Calculated properties

compound & space group & system & method & remark & result & experimental value \\
\hline
Cd2SiS4 & I-42m, no. 121 & - & HSE06 & - & calculated minimum direct energy gap 3.67 eV & - \\
BeYI & P-3m1, no. 164 & - & PBE & - & maximum local magnetic moment 0.05 Bohr magnetons; spontaneous magnetization 0.03 T; abs(P(E_F)) 25 %; E(lowest non-FM order) − E(FM) 3 meV per magnetic atom & - \\
Hf3Se5Te & - & two-dimensional structure & PBE0@PBE & - & ionisation energy 6.06 eV & - \\
SiCH2Br2 & C2221 & - & HSE06 & - & calculated minimum direct energy gap 5.79 eV & - \\
VTaN2 & P-6m2, no. 187 & - & MACE-MPA-0 (machine-learned potential) & - & lowest zone-center optical phonon frequency (negative if imaginary) 144.2 cm⁻¹ & - \\
U2GeAsTe2 & P42/mmc, no. 131 & - & r2SCAN & - & volumetric mass density 9.41 g cm⁻³; E_compound − E_competing phases 40 meV/atom; cohesive energy 4.61 eV/atom; D(E_F) 0.90 per eV per atom & - \\
AlBe2Re6V3 & Immm, no. 71 & - & r2SCAN & - & E_f -0.13 eV/atom & - \\
B1 lithium chloride & - & at a pressure of 7.5 GPa & PBEsol & - & polycrystalline Poisson's ratio ν (Hill average) 0.254; aggregate compressional wave velocity V_P 6.814 km s⁻¹; polycrystalline transverse sound velocity 3.914 km s⁻¹; Debye temperature from elastic wave velocities 538.1 K & LiCl (Fm-3m) at ambient pressure: Poisson's ratio = 0.245 (298 K), transverse speed of sound = 3.06 km/s (at 298 K), Debye temperature = 422 K (calorimetric, limit T to 0 K); LiCl (rock salt, Fm-3m) at ambient pressure: longitudinal speed of sound = 5.273 km/s (295 K, Hill average of measured single-crystal constants, ultrasonic pulse) \\
ordered BiSbBr1.5Cl0.5 & Pm, no. 6 & - & r2SCAN+D4 & - & E_f -0.58 eV/atom & - \\
Zr5Sb3As & P63/mcm, no. 193 & - & r2SCAN & - & volumetric mass density 7.76 g cm⁻³; cohesive energy 5.27 eV/atom; D(E_F) 0.64 per eV per atom & - \\
AlB2-type ScB2 & P6/mmm & - & PBEsol & without LO-TO splitting & highest phonon wavenumber at q = 0 (without LO–TO splitting) 768 cm⁻¹ & - \\
ThZrCN4 & P-3m1, no. 164 & - & r2SCAN & - & volumetric mass density 6.37 g cm⁻³; E_compound − E_competing phases 16 meV/atom; cohesive energy 6.77 eV/atom & - \\
tetrathallium mercury hexaiodide & P4/mnc, no. 128 & - & r2SCAN+rVV10 & - & atomic volume 36.7 Å^3/atom & volume = 37.56 Å³/atom (diffraction) \\
Zr5Hg2N4 & R-3m, no. 166 & - & r2SCAN & - & net magnetic moment μ 0.00 μB/atom & - \\
Ti2WS8 & Pm & temperature: 300 & r2SCAN+rVV10 & - & maximum over directions of the lattice thermal conductivity (LTC) at room temperature using r²SCAN with a dispersion correction 19.6 W m⁻¹ K⁻¹; directionally averaged lattice thermal conductivity κ_l at room temperature for a monoisotopic composition (Peierls–Boltzmann equation, r2SCAN) 12.37 W m⁻¹ K⁻¹; relative weight of four-phonon processes in the scattering of heat-conducting phonons at room temperature (r2SCAN Boltzmann transport) 12 %; κ-weighted median phonon MFP (r2SCAN, BTE, 300 K) 76.2 nm & - \\
HgSi2H6 & P21/c, no. 14 & - & r2SCAN+D4 & - & volumetric mass density 3.35 g cm⁻³; E_compound − E_competing phases 65 meV/atom & - \\